[measured] CaF2 (Fm-3m, 12 atoms per cell, X-ray diffraction): unit cell volume = 157.5 Å³, or 13.12 Å³ per atom
[measured] C3H2ONI (P21/c, Z = 8, 120 K, diffraction): unit cell volume = 940.9 Å³, or 14.70 Å³ per atom
[measured] TbSb (NaCl type, Fm-3m, Z = 4): unit cell volume = 235.8 Å³, or 29.47 Å³ per atom
[measured] UMnH6O3F6 (C2/c, 68 atoms per cell, 294 K, diffraction): unit cell volume = 695.9 Å³, or 10.23 Å³ per atom
[measured] TmAs (Fm-3m, 8 atoms per cell, diffraction): unit cell volume = 186.3 Å³, or 23.28 Å³ per atom
[measured] Mg3Cd (DO19, P63/mmc, Z = 2): unit cell volume = 175 Å³, or 21.87 Å³ per atom
[measured] VCu3Se4 (P-43m, 8 atoms per cell, powder): unit cell volume = 172.7 Å³, or 21.59 Å³ per atom
[measured] WSi2 (tetragonal, I4/mmm, 6 atoms per cell): unit cell volume = 81.3 Å³, or 13.55 Å³ per atom
[measured] GdB12 (UB12 type, Fm-3m, 52 atoms per cell, powder, synthesised under high pressure): unit cell volume = 425.9 Å³, or 8.19 Å³ per atom
[measured] RuPbO3 (Imma, 20 atoms per cell, 25 K, synchrotron X-ray and neutron powder diffraction): unit cell volume = 244.3 Å³, or 12.21 Å³ per atom
[measured] PrCuO2 (R-3m, hexagonal axes, Z = 3, powder XRD): unit cell volume = 208.3 Å³, or 17.36 Å³ per atom
[measured] La3WO6Cl3 (P63/m, Z = 2, single crystal, single-crystal XRD): unit cell volume = 416.1 Å³, or 16.00 Å³ per atom